Computed values

At the GGA-PBE level, Fe3 Rh2 Y1 (P6/mmm, hexagonal) shows a ρ of 8.14 g/cm^3, an energy relative to competing phases of 155 meV/atom, an E$_{coh}$ per atom of 5.28 eV atom⁻¹ and a density of states at the Fermi level of 1.15 per eV per atom.

At the r2SCAN meta-GGA level, Br2 Pb3 Se2 (R$\bar{3}$m, rhombohedral) shows an effective mass of electrons of 0.28 m_e.

According to r2SCAN+rVV10, Ag1 Bi1 Br6 Na2 (R3, rhombohedral) (remark: without LO-TO splitting) has an ω$_{max}$(Γ) of 167 cm-1.

At the EAM (force field) level, D022 TaAl$_{3}$ (under biaxial strain of -3.6% in the (110) plane) shows a softest optical mode frequency at q = 0 (negative if unstable) of 117.7 cm-1.

At the r2SCAN+rVV10 level, Ba2 H3 N1 O6 (P$\bar{6}$2m, hexagonal) shows a low-frequency dielectric constant of 8.

According to PBE+D3(BJ), ordered In$_{0.5}$Ga$_{0.5}$AlO$_{3}$ (R3, rhombohedral) has a softest optical mode frequency at q = 0 (negative if unstable) of 158.5 cm-1.

According to r2SCAN meta-GGA, Ag1 F7 Mg2 (P$\bar{1}$, triclinic) has a net spin moment of 0.0 μB/atom.

According to GGA-PBEsol, Ag1 Cl4 Rb3 (Pm$\bar{3}$m, cubic) has an elastic-constant Debye temperature T$_{D}$ of 174.7 K.

At the r2SCAN meta-GGA level, BaLaGaO4 (I4mm) shows an ion-clamped dielectric constant of 4.46, a frequency of the lowest Γ-point optical mode of 85 cm-1, a top of the phonon spectrum at Γ with the LO–TO correction applied of 622 cm-1 and a mean wavenumber of the polar vibrational modes of 119 cm-1.

According to r2SCAN meta-GGA, Mo2NiCuP4 (P-3m1) has a center of gravity of the occupied Mo d-projected DOS of -3.59 eV.

According to r2SCAN+rVV10, Cu2 Gd1 (Imma, orthorhombic) has a bulk modulus B of 89 GPa.

At the r2SCAN meta-GGA level, LiGa (Pm-3m) shows an enthalpy of formation of -0.3 eV atom⁻¹. Experiment gives LiGa (Fd-3m) a formation enthalpy of -69 kJ/mol (by direct reaction calorimetry).

According to GGA-PBEsol, AgNiAl3 (P3m1) (remark: without LO-TO splitting) has an ω$_{max}$(Γ) of 373 cm-1.

According to GGA-PBEsol, half-Heusler HfPtGe (under biaxial strain of +2% in the (110) plane) has a Hill shear modulus of 62.24 GPa, a Young's modulus E in the Hill approximation of 163.8 GPa, an energy relative to the unstrained structure of 11.51 meV/atom, a direction-averaged in-plane stress σ$_{ip}$ (positive for tension) of 5.051 GPa and a ν$_{VRH}$ of 0.316.

At the r2SCAN meta-GGA level, CaEu2(BO3)2 (R-3m) shows a ρ of 5.43 g/cm^3, an energy relative to competing phases of 41 meV/atom and an E$_{coh}$ per atom of 6.30 eV atom⁻¹.

At the GLLB-SC level, cubic BN (under biaxial strain of -2% in the (001) plane) shows an effective mass of electrons of 0.39 m_e.

At the r2SCAN+U level, As1 O5 V1 (P1, triclinic) shows a ρ of 3.79 g/cm^3.

According to r2SCAN meta-GGA, F1 O1 Sc1 (Pca2$_{1}$, orthorhombic) has a ρ of 3.95 g/cm^3, an energy relative to competing phases of 17 meV/atom and an E$_{coh}$ per atom of 6.64 eV atom⁻¹.

At the GGA-PBEsol level, Ag2 Mo1 (Immm, orthorhombic) shows an enthalpy of formation of 0.6 eV atom⁻¹.

At the r2SCAN meta-GGA level, BaMg2In2N4 (P-3m1) shows an enthalpy of formation of -0.5 eV atom⁻¹.

At the r2SCAN meta-GGA level, B1 Be1 Na1 O3 (P$\bar{1}$, triclinic) shows an enthalpy of formation of -2.6 eV atom⁻¹.

At the GGA-PBEsol level, K2PdC2 (P-3m1) (+1.5% uniaxial strain along [0001]) (remark: doubtful) shows a κ$_{l}$,avg (300 K) of 7.290 W m⁻¹ K⁻¹, a κ$_{ph}$(300 K) perpendicular to the c axis of 2.045 W m⁻¹ K⁻¹, a c-axis component of the lattice thermal conductivity tensor at 300 K of 17.78 W m⁻¹ K⁻¹ and a κ$_{l}$,avg (300 K, no isotope scattering) of 7.461 W m⁻¹ K⁻¹.

According to r2SCAN meta-GGA, Ta4 Ti1 (I4/m, tetragonal) has an enthalpy of formation of 0.0 eV atom⁻¹.

According to Tersoff (force field), orthorhombic tridymite (SiO2) (C2221) (+2.4% biaxial strain in the (001) plane, other dimensions held) has an energy relative to the unstrained structure of 8.807 meV/atom and a direction-averaged in-plane stress σ$_{ip}$ (positive for tension) of 3.650 GPa.

According to GGA-PBEsol, I1 Li1 (P6$_{3}$mc, hexagonal) has a softest optical mode frequency at q = 0 (negative if unstable) of 29.08 cm-1.

According to r2SCAN+rVV10, As3 Sb1 Se6 (Pm, monoclinic) has a net spin moment of 0.0 μB/atom.

According to a learned potential, on a structure that the potential relaxed and DFT didn't, Be1 Ge1 Ti1 (Cmcm, orthorhombic) has an equilibrium volume V$_{0}$ from ML force field relaxation only (no DFT relaxation) of 13.57 A^3/atom, an E$_{f}$ (MLIP energy and geometry, not DFT-relaxed) of -0.165 eV atom⁻¹ and a ML-potential decomposition energy (negative if stable, structure relaxed by the potential and not by DFT) of 283 meV/atom.

At the r2SCAN+U level, Fe1 Ga1 O6 Rh2 (P$\bar{6}$m2, hexagonal) shows an enthalpy of formation of -1.4 eV atom⁻¹.

At the GGA-PBEsol level, B2 Ce3 Co2 N3 (I4/mmm, tetragonal) shows a base-10 logarithm of the Kondo temperature in K of 3.9, a P(4f⁰) for Ce (Kondo model) of 41 % and a 4f hybridization strength averaged over the 3 eV below the Fermi level of 259 meV.

At the DD-RSH-CAM with spin-orbit coupling level, Nb1 O6 Ra2 Tl1 (Fm$\bar{3}$m, cubic) shows a computed bandgap of 4.3 eV.

At the r2SCAN level, 4H-SiC grown at T = 2200 °C with anion share 1 and doped with Ga to 10^20.6 cm^-3 (remark: in holes, at the solubility limit) shows a log10 of the doping limit in cm⁻³ of 19.38.

According to PET-OMat-S (machine-learned potential), LiBPbO4 (I-4) has a softest optical mode frequency at q = 0 (negative if unstable) of 158.1 cm-1, a κ$_{l}$,avg (300 K) of 6.687 W m⁻¹ K⁻¹, a κ$_{ph}$(300 K) perpendicular to the c axis of 6.893 W m⁻¹ K⁻¹, a c-axis component of the lattice thermal conductivity tensor at 300 K of 6.275 W m⁻¹ K⁻¹ and a κ$_{l}$,avg (300 K, no isotope scattering) of 6.740 W m⁻¹ K⁻¹.